DFT (r2SCAN) gives BiTeO4 (space group C2) a modulus of elasticity in shear of 37.4 GPa, a modulus of elasticity of 97.4 GPa, a Poisson's ratio of 0.30, a ρ_calc of 7.92 g cm⁻³, a modulus of hydrostatic compression of 79.7 GPa and a universal anisotropy index A^U of 0.66. r2SCAN+rVV10 gives TiIr3 (111) [Pm-3m] on a PdCu3 (111) [Pm-3m] substrate a separation work of 4.29 J/m², a minimum interfacial distance of 2.59 Å and a ΔΦ (TiIr3 relative to PdCu3) of 0.40 eV. r2SCAN+rVV10 predicts that CsBaTaSe4 (space group P21/m) has a convex hull distance ΔE_hull of 0.0 meV per atom, a cohesive energy per atom of 4.72 eV/atom, a ρ_calc of 5.20 g cm⁻³ and an E_form (SOC) of -1.559 eV/atom. r2SCAN+rVV10 gives In2HfF6 (space group P-3m1) a first-order pressure coefficient of the electronic gap of 416 meV/GPa, a theoretical volume deformation potential of the band gap a_V of -5.65 eV, a theoretical dE_g^dir/d ln V of -1.07 eV and a modulus of hydrostatic compression of 13.6 GPa. the RPA on formation and cohesion (on r2SCAN's orbitals) gives rock-salt lithium hydride a RPA atomization energy per atom of 2.36 eV/atom and an E_f (RPA) of -0.48 eV/atom. In the lab, LiH (Fm-3m) shows a cohesive energy of 112.5 kcal/mol (298 K) and a formation enthalpy of -0.4692 eV/atom (powder, 298.15 K, National Bureau of Standards evaluation of thermochemical measurements). DFT (r2SCAN) predicts that ZrIr5 (space group Cmmm) has an unscreened Drude plasma frequency ħω_p of 5.31 eV, a minimum unscreened plasma energy over polarizations of 3.81 eV, a lowest plasmon energy ħω_pl of 13.79 eV, a plasmonic figure of merit −ε′/ε″ at 633 nm of 0.15, an opaque-surface solar absorptance α_sol of 33 % and a luminous transmittance of a 10 nm thick film of 13 %. r2SCAN+rVV10 gives the C10H4O4Pb (100) surface (space group P-1) (top layer PbO (out of PbCO3), then half a layer of H, C, O, CO2 (out of PbCO3) and 2 C) a surface energy γ of 0.20 J/m². hybrid DFT (HSE06) gives a vacant Bi site in Ba2Bi2O5 (space group P21/c) an E(+2/+3) - E_VBM of 0.33 eV, an E_CBM - E(+2/+3) of 2.67 eV, an E(+1/+2) - E_VBM of 0.49 eV, an E_CBM - E(+1/+2) of 2.51 eV, an E(0/+1) - E_VBM of 0.66 eV and an E_CBM - E(0/+1) of 2.35 eV. r2SCAN+U gives NiTiAsO6 (space group P-31c) a modulus of elasticity in shear of 81.4 GPa, a modulus of elasticity of 210 GPa, a Poisson's ratio of 0.29, a ρ_calc of 5.08 g cm⁻³, a modulus of hydrostatic compression of 158 GPa and a universal anisotropy index A^U of 0.22. r2SCAN+U predicts that NpBrCl2 (space group Cc) has a chlorine 3p band centre (filled states only, valence band top at zero) of -3.35 eV. r2SCAN+rVV10 predicts that BiTa2S7 (space group C2/m) has a heat of formation of -0.73 eV/atom. r2SCAN+rVV10 predicts that K2Mg3GeAs4 (space group C222) has a density of states effective mass for electrons of 0.72 m_e, a conduction band effective density of states N_c at 300 K of 1.5e+19 cm⁻³, an energy offset of the second conduction band from the first of 1.22 eV, a m_h of 0.63 m_e, an effective hole mass for density of states calculations of 1.3 m_e and a hole effective density of states (Nv) at 300 K of 3.8e+19 cm⁻³. DFT (r2SCAN) gives Ba8Au3In2 (space group Cmmm) an unscreened plasma frequency of 2.40 eV, an RMS Fermi velocity of 2.96 ×10⁵ m/s, an interconnect figure of merit ρλ of 27.2 ×10⁻¹⁶ Ω m², a lowest Drude plasma frequency of 1.99 eV, a maximum plasma energy ħω_p of 2.57 eV and a best-axis ρλ of 23.2 ×10⁻¹⁶ Ω m². DFT (r2SCAN) predicts that KPbGaF6 (space group P312) has an electric field gradient V_zz at Ga of 0.93 ×10²¹ V/m², a η of the EFG at Ga of 0.00, an unsigned quadrupole coupling constant (QCC) of Ga of 3.86 MHz, a highest zero-field quadrupole resonance frequency of the Ga nuclei of 1.93 MHz, an electric field gradient V_zz at F of 8.11 ×10²¹ V/m² and a η of the EFG at F of 0.46. PET-OMat-S (machine-learned potential) gives Nb7Ge (space group Pm-3) an average volume per atom of 18.1 Å³/atom. MACE-MPA-0 (machine-learned potential) predicts that Ta4Pt3 (space group P6/mmm) has an elastic stiffness c44 of 58.09 GPa, a Poisson's ratio from the Hill-averaged bulk and shear moduli of 0.334, a polycrystalline P-wave velocity of 4.574 km/s, a speed of sound (shear waves, polycrystal) of 2.285 km/s and an elastic-constant Debye temperature T_D of 298.1 K. DFT (r2SCAN) gives Mg4RhIn3 (space group P4/mmm) an unscreened Drude plasma frequency ħω_p of 7.27 eV, a minimum unscreened plasma energy over polarizations of 7.00 eV, a lowest plasmon energy ħω_pl of 11.92 eV, a plasmonic figure of merit −ε′/ε″ at 633 nm of 1.4, an opaque-surface solar absorptance α_sol of 20 % and a luminous transmittance of a 10 nm thick film of 23 %. r2SCAN+rVV10 predicts that Ba4P2O (space group Cmce) has a minimum Ba–O interatomic distance of 2.59 Å and a minimum Ba–P interatomic distance of 3.18 Å. r2SCAN+rVV10 predicts that La4Bi4O3S8F (space group I-42m) has a Bi 6p PDOS per atom integrated over occupied states of 2.0, an occupied Bi 6p band center relative to the Fermi level of -4.56 eV, an O 2p PDOS per atom integrated over occupied states of 4.7, an occupied O 2p band center relative to the Fermi level of -3.89 eV, a S 3p PDOS per atom integrated over occupied states of 4.6 and an occupied S 3p band center relative to the Fermi level of -3.53 eV. r2SCAN with HSE06 band edges gives N on O's site in La2(SeO3)3 (space group Pnma) (site 8d at 0.07 0.04 0.85, in the growth that favours it most) (remark: further charges may be stable) an energy of formation for net charge +3 with the electron chemical potential at the VBM of 0.39 eV, an energy of formation for net charge +2 with the electron chemical potential at the VBM of 0.90 eV, an energy of formation for net charge +1 with the electron chemical potential at the VBM of 1.93 eV and an energy of formation for net charge -1 with the electron chemical potential at the VBM of 5.73 eV. hybrid DFT (HSE06) gives ordered Ga0.8Al0.2P0.6As0.4 (space group R3m) an average volume per atom of 21.4 Å³/atom. DFT (r2SCAN) predicts that SnW2O8 (space group P2/c) (temperature: 300 K) has a phonon frequency at which cumulative κ_lat reaches 50% of the total of 47 cm-1 and a phonon frequency at which cumulative κ_lat reaches 90% of the total of 136 cm-1. DFT (r2SCAN) predicts that Sc3NbP4 (space group Pm-3m) has a heat of formation of -1.44 eV/atom. hybrid DFT (HSE06) gives a Co dopant on a Mg site in MgMoN2 (space group P63/mmc) an E(-1/0) - E_VBM of 1.04 eV and an E_CBM - E(-1/0) of 0.20 eV.